Compound  Space group  Method  V/N [Å^3/atom]  measured
BeVF5  C2/c, no. 15  r²SCAN+U  12.0  -
VP  Cmcm, no. 63  DFT (PBEsol)  12.3  VP (P63/mmc): volume = 13.62 Å³/atom (diffraction)